According to r2SCAN + SOC, NbFe$_{4}$In [No. 216] has a spin magnetization of 1.12 T. At the r2SCAN + SOC level, FeNi4Cu2 [C2/m] shows a spin magnetization of 0.81 T. According to r2SCAN + SOC, monoclinic bismuth manganite [No. 15] has a spin magnetization of 0.75 T. In experiments on it, the saturation moment per atom is 0.72 μB (monoclinic distorted perovskite, ceramic, 5 K, magnetometry). According to r2SCAN + SOC, Co$_{2}$FeGe [No. 123] has a spin magnetization of 1.49 T. Experiment gives Co2FeGe (Heusler, Fm-3m) a saturation moment per atom of 1.48 μB. According to r2SCAN + SOC, CsMnZrSe$_{3}$ [No. 63] has a spin magnetization of 0.28 T. According to r2SCAN + SOC, Ta$_{2}$CrRu$_{5}$B$_{2}$ [No. 127] has a spin magnetization of 0.16 T. According to r2SCAN + SOC, Sc$_{3}$MnGa$_{2}$ [No. 65] has a spin magnetization of 0.31 T. At the r2SCAN + SOC level, Li$_{3}$TiV$_{3}$O$_{8}$ [No. 12] shows a spin magnetization of 0.16 T. At the r2SCAN + SOC level, MnNiRhPt [No. 47] shows a spin magnetization of 0.28 T. According to r2SCAN + SOC, MnS2 [Pnnm] has a spin magnetization of 0.67 T. At the r2SCAN + SOC level, MnCrTiO$_{6}$ [No. 102] shows a spin magnetization of 0.66 T. At the r2SCAN + SOC level, MoFe$_{3}$ [No. 225] shows a spin magnetization of 1.56 T. According to r2SCAN + SOC, RbVBrCl$_{4}$ [No. 12] has a spin magnetization of 0.05 T. According to r2SCAN + SOC, Fe$_{4}$Pt$_{5}$ [No. 139] has a spin magnetization of 1.36 T. According to r2SCAN + SOC, Zr$_{3}$Fe$_{8}$Sn [No. 160] has a spin magnetization of 1.05 T. At the r2SCAN + SOC level, TiV$_{4}$Mn$_{5}$ [No. 123] shows a spin magnetization of 0.13 T. According to r2SCAN + SOC, VFe2Pd5 [Pbam] has a spin magnetization of 0.51 T.